First-principles data

formula  space group  system  expt.  theory  remark  volume [Å3/atom]
BaYCuSe3  Cmcm, no. 63  -  -  r2SCAN  -  25.9
CaPb4Te4Se  I4/m, no. 87  -  -  r2SCAN  -  33.5
Cs2TaOBr3Cl2  Fmm2, no. 42  -  -  TM  -  31.2
Ca(O2)Cl2  C2/m  -  Ca(O2)Cl2 (Ccce): volume 10.39 Å³/atom (diffraction)  r2SCAN+rVV10  -  23.5
Ga4BAs5  I-4m2, no. 119  -  -  PBEsol  -  20.6
scacchite (MnCl2)  R-3m, no. 166  -  -  BLYP  it relaxed far from the starting structure  43.1
CaRhB  P4/nmm, no. 129  -  -  r2SCAN+rVV10  -  19.4
ZrSe2  P63/mmc  -  -  r2SCAN+rVV10  -  25.4
Ir0.5V0.5O2  P4_2/mnm, no. 136  random solid solution  -  r2SCAN+U  -  10.3
CaZnSi  P63/mmc  -  -  optB88-vdW  -  21.1
Fe3Al2Ge3  P-1, no. 2  -  -  r2SCAN  -  13.5
K2Tl(HF2)F4  P-1, no. 2  -  -  r2SCAN  -  14.9
HgZnGa3As3Se2  Cm, no. 8  -  -  r2SCAN  -  23.9
CaSi2  P6_3/mmc, no. 194  -  CaSi2 (P-3m1): volume 22.25 Å³/atom (diffraction)  r2SCAN  -  20.9
K2InSn2Cl7  Imm2, no. 44  -  -  r2SCAN+rVV10  -  33.5
Rb2NaFeO3  Cmme, no. 67  -  -  r2SCAN+U  -  17.4
Nb2SiTe4  P-1, no. 2  -  -  r2SCAN+rVV10  -  25.9
TiO2  Pna21  +2% uniaxial strain along [010]  unstrained TiO2 (P42/mnm): volume 10.38 Å³/atom (diffraction)  PET-OMAD-S (machine-learned potential)  -  24.1
HfAu4  I4/m  -  -  r2SCAN  -  17.8
In  I4/mmm, no. 139  -  volume 26.02 Å³/atom (diffraction)  LDA  -  24.6
KCuZrTe3  P2_1/m, no. 11  -  -  r2SCAN  -  30.6
Y3Zn2  P4/mbm, no. 127  -  -  r2SCAN  -  25.3
Hf3Te2  I4/mmm  -  -  rev-vdW-DF2  -  25.1
SrHfO3  R-3  +1% biaxial strain in the (0001) plane  -  r2SCAN  -  15.0